Simulation summary

crystal & space group & case & experimental value & theory & volume per atom [Å^3/atom] \\
\hline
cubic NiCu$_{2}$Pt & F$\bar{4}$3m & - & - & MACE-MPA-0 (machine-learned potential) & 12.8 \\
rutile-type MgH$_{2}$ & - & - & volume 10.27 Å³/atom (diffraction) & DFT-LDA & 9.6 \\
Rb2CrAgH6 & P-3m1 & - & - & r2SCAN meta-GGA & 16.5 \\
FeRuSi & P-3m1 & - & - & DFT (PBE) & 12.2 \\
LuPt & Pm-3m & - & - & r2SCAN meta-GGA & 19.7 \\
monoclinic Ra$_{2}$AcNbO$_{6}$ & C2/m & - & - & HSE06 hybrid DFT & 17.2 \\
B2AsSb & P-4m2 & at 8 GPa & - & DFT (PBEsol) & 14.8 \\
tetragonal AlNiBN & P4/nmm & - & - & MACE-MPA-0 (machine-learned potential) & 9.2 \\
cubic K$_{2}$PtBr$_{6}$ & Fm$\bar{3}$m & - & volume 30.80 Å³/atom (diffraction) & r2SCAN meta-GGA & 31.1 \\
rhombohedral MgCdI$_{4}$ & R$\bar{3}$m & - & - & vdW-DF3-opt2 & 34.7 \\
CsCl-type MgLa & - & uniaxial strain ε = +2% along [001] & unstrained MgLa (Pm-3m): volume 31.29 Å³/atom (diffraction) & PET-OMat-S (machine-learned potential) & 31.3 \\
NaCl-type YS & - & - & volume 20.65 Å³/atom (diffraction) & DFT (PBE) & 21.1 \\
monoclinic AlPO$_{4}$ & C2 & - & AlPO4 (P3121): volume 12.89 Å³/atom (diffraction) & r2SCAN meta-GGA & 17.3 \\
hexagonal Li$_{3}$P & P6$_{3}$/mmc & - & volume 14.63 Å³/atom (167 K, diffraction) & DFT (PBEsol) & 14.3 \\
AlB2-type LuB2 & P6/mmm & - & volume 11.26 Å³/atom (diffraction) & r2SCAN meta-GGA & 11.2 \\
BN & P-6m2 & - & BN (F-43m): volume 5.91 Å³/atom (diffraction) & r²SCAN+rVV10 & 8.8 \\